Calculated properties

Te$_{2}$SeO$_{7}$ (Pmn2$_{1}$, no. 31)
functional: HSEsol
calculated min. direct gap: 4.62 eV
theoretical density: 4.82 g/cc
energy relative to the most stable decomposition products: 15 meV/atom
measured: density 4.85 g/cm³ (X-ray diffraction)

MnTi$_{2}$O$_{5}$ (C2/c, no. 15)
functional: HSE06
calculated min. direct gap: 2.66 eV

Ba$_{5}$Sb$_{3}$O (I4/mcm, no. 140)
functional: r²SCAN+rVV10
calculated min. direct gap: 0.41 eV
calculated fundamental gap including spin–orbit effects: 0.35 eV

LuB$_{3}$O$_{6}$ (Pca2$_{1}$, no. 29), NM calculation
functional: r²SCAN
calculated min. direct gap: 6.20 eV

Fe$_{3}$OF$_{5}$ (Pm, no. 6)
functional: HSE06
calculated min. direct gap: 1.04 eV

zirconium dioxide (Pnma, no. 62)
functional: HSE06
calculated min. direct gap: 5.95 eV
calculated fundamental gap including spin–orbit effects: 5.80 eV
measured: ZrO2 (monoclinic, P21/c): smallest direct gap 5.3 eV (electron energy loss spectroscopy); ZrO2 (phase not stated): band gap 5.8 eV (gate oxide)

RbMg4Bi2Sb (P4/mmm)
functional: HSE06
calculated min. direct gap: 1.27 eV
calculated fundamental gap including spin–orbit effects: 0.77 eV
calculated lowest direct energy gap with spin–orbit effects: 0.81 eV

Bi3O4Cl (C2/c), on the r2SCAN structure
functional: r²SCAN0
calculated min. direct gap: 4.64 eV